Calculated properties

A-site-ordered perovskite CaCu3Mn4O12 by DFT-r2SCAN => volume per atom 9 Å^3/atom [lab value: volume = 9.49 Å³/atom (diffraction)]
V2FeRu (P4/mmm) by r2SCAN + spin-orbit coupling => spin part of the magnetisation 0.26 T
PbSi3CGe3 (Amm2), +2.25% biaxial strain in the (010) plane, other dimensions held by DFT-r2SCAN (remark: without LO-TO splitting) => highest phonon wavenumber at q = 0 (without LO–TO splitting) 582 cm⁻¹
TiNbVSn (F-43m) by DFT-r2SCAN => imaginary part of the interband dielectric function at 3 eV 29, imaginary part of the interband dielectric function at 5 eV 11
HfMoN2 (Pnma) by DFT-HSE06 => volume per atom 11 Å^3/atom
Ag2CdSnSe2S2 (C2), point defect Rh_Sn by the study of a defect (r2SCAN+rVV10, along one configuration coordinate) => full width at half-maximum (FWHM) of the defect-related PL band at 300 K 0.22 eV, total Huang-Rhys (HR) factor of the defect centre 9.0
CuPaS3 (Cmcm) by DFT-r2SCAN => shortest Cu–S distance 2.28 Å, shortest Pa–S distance 2.70 Å
crystalline W3HfN4 on amorphous HfO2 with 7 O/nm² between them by DFT-r2SCAN (remark: a learned potential made the glass) => vacuum work function of the electrode cleaved from the insulator 5.823 eV
Rb2PtSb (Cmcm) by r2SCAN, from the optical spectrum => ħω_p (Drude) 1.89 eV
CoAuAl (F-43m) by SOGGA (remark: not the ground state) => volume per atom 16 Å^3/atom
Hf3SiC2 (P63/mmc) by DFT-r2SCAN => density ρ 11.20 g/cm³, ΔE vs. competing phases 58 meV per atom, cohesive energy 7.45 eV/atom, Fermi-level density of states 0.27 per eV per atom
CaGaAsO (P63mc) by r2SCAN+D4 (remark: without LO-TO splitting) => highest phonon wavenumber at q = 0 (without LO–TO splitting) 645 cm⁻¹
EuRhTeO6 (P-31c) by DFT-r2SCAN => magnetic polarization J 0.59 T, spin polarization P at the Fermi energy 100 %
Sr2HfO4 (I41/acd) by DFT-r2SCAN => shortest Hf–O distance 2.05 Å, shortest Sr–O distance 2.45 Å
crystalline NiRu electrode on a-HfO2, interfacial oxygen 7 nm⁻² by DFT-r2SCAN (remark: a learned potential made the glass) => vacuum work function of the electrode cleaved from the insulator 6.053 eV, rigid work of separation 1.774 J/m²
La3Pd7P4 (C2/m) by DFT-r2SCAN => L* (CIELAB colour) 73, CIE 1976 a* coordinate 1, CIELAB b* 1, CIELAB chroma 2